Simulation summary

| compound | symmetry | system | functional | volume [Å³/atom] | lab value |
|---|---|---|---|---|---|
| AlGa4P4Sb | Imm2 | - | PET-MAD-S 1.6 (machine-learned potential) | 22 | - |
| ZnCuZr4 | P4/mcc | - | r²SCAN | 19 | - |
| cesium auride | Fm-3m | - | HSE | 52 | CsAu (Pm-3m): volume 38.60 Å³/atom (293 K, diffraction) |
| PtLaGe | P-6m2 | - | r²SCAN | 23 | - |
| Cr2GeC MAX phase | P63/mmc | - | revPBE+D3 | 11 | - |
| Fe0.233Ta0.767B | Cmcm | random alloy | r²SCAN | 11 | - |
| BPTeSe3 | P1 | - | r2SCAN+rVV10 | 24 | - |
| magnesium telluride | Pmmn | - | r2SCAN+D3(BJ) | 35 | MgTe (P63mc): volume 33.00 Å³/atom (diffraction) |
| VHfSb | I4/mmm | (110) in-plane biaxial strain of +1% | HSE | 19 | - |
| AgScS2 | I-42d | - | GGA-PBEsol | 23 | - |
| BaSiBi2 | P21 | - | r²SCAN | 35 | - |
| orthorhombic europium manganite | - | - | r2SCAN0 | 12 | volume 11.67 Å³/atom (diffraction) |
| Bi3La4Te | P2/c | (100) in-plane biaxial strain of -0.5% | GGA-PBEsol | 34 | - |
| TiU2Cs2S6 | C2/m | - | r2SCAN+rVV10 | 29 | - |
| HgTa3 | Pm-3n | - | r²SCAN | 18 | - |
| Li3Ag5 | P4/mmm | P = 3 GPa | GGA-PBEsol | 16 | - |